| formula | space group | system | functional | remark | result | observed |
|---|---|---|---|---|---|---|
| Ga2Sc2LaN5 | R-3m | - | PET-OMAD-S (machine-learned potential) | - | VRH shear modulus G 67.35 GPa; polycrystalline Young's modulus (Hill) 180.9 GPa; elastic tensor component C11 326.8 GPa; elastic tensor component C12 200.8 GPa; elastic tensor component C13 66.10 GPa; elastic tensor component C33 412.0 GPa | - |
| Bi2CdHfO6 | R3 | - | r2SCAN meta-GGA | - | volume 14.7 Å³/atom | - |
| NbCsB2O6 | Pmn2_1 | - | r2SCAN meta-GGA | - | ωLO,max 1523 cm-1 | - |
| ZnInBrCl2 | P21/m | - | r2SCAN+rVV10 | - | calculated energy band gap 3.31 eV | - |
| DyRu2B | Pnma | - | r2SCAN+DMFT at 600 K with a fixed double counting | with mostly assumed scattering | paramagnetic PF (DMFT, 600 K) 0.0 μW/(cm K²); electronic thermal conductivity κe in the paramagnetic state at 600 K from DMFT 12.5 W/m·K | - |
| IrV2N | R-3m | - | r2SCAN meta-GGA | - | resistivity–mean free path product along the worst axis 16.7 ×10⁻¹⁶ Ω m² | - |
| Pd2CeP2 | I4/mmm | - | r2SCAN meta-GGA | - | principal component of the electric field gradient at the phosphorus site 6.89 ×10²¹ V/m²; ηQ(P) 0.00 | - |
| ZnCN2 | I-42d | -1% uniaxial strain along [110] | PET-OMAD-S+D3(BJ) (machine-learned potential) | - | elastic strain energy 0.201 meV/atom; uniaxial tensile stress (negative in compression) -0.499 GPa | - |
| Rh2DyGe2 | I4/mmm | - | r2SCAN meta-GGA | 4f moments left out | net magnetization 0.00 μ_B/atom | saturation moment per atom 1.594 μB (in a saturating field, 1.4 K, extraction magnetometry) |
| InAu4Sc2Ca | R-3m | - | r2SCAN meta-GGA | - | avg. Bader vol. (Ca) 12.4 Å^3; avg. Bader vol. (Sc) 11.5 Å^3; avg. Bader vol. (Au) 27.0 Å^3; avg. Bader vol. (In) 18.2 Å^3 | - |
| Cu2TbNdO2Se2 | P4mm | - | r2SCAN shifted to the HSE06 gap | 4f levels left out | calculated absorption edge offset above Eg 0.06 eV; direct absorption onset at α = 10 μm⁻¹ 3.45 eV; direct optical absorption coefficient α at λ = 589 nm 0.00 per μm; limiting efficiency of a 0.5-micrometre-thick solar cell based on the direct absorption spectrum 12.1 % | - |
| Be2Lu3Si4 | C2/m | - | r2SCAN meta-GGA | - | principal component of the electric field gradient at the beryllium site -0.07 ×10²¹ V/m²; ηQ(Be) 0.90; abs(CQ) for Be 0.091 MHz; highest NQR transition frequency for Be 0.051 MHz | - |
| Ni3B on top of diamond(110) | - | - | r2SCAN with HSE06 band edges | this method failed its lab check | n-type barrier height 4.25 eV; p-type barrier height 1.05 eV | - |
| GeMo3C3Sn | Amm2 | - | SCAN | - | density of states within about 0.2 eV of the Fermi energy 0.324 states/eV per atom | - |
| InCdPS | R3m | - | mBJ | - | calculated energy band gap 1.87 eV | - |
| LiKSi2O5 | P2_1 | for T = 600 K | r2SCAN meta-GGA | - | cubic anharmonicity of the forces at classical thermal amplitudes as a percentage of the harmonic term 20; 4ph percentage of the scattering rate of heat-carrying modes 30; percentage of lattice thermal conductivity from wave-like tunnelling 47 | - |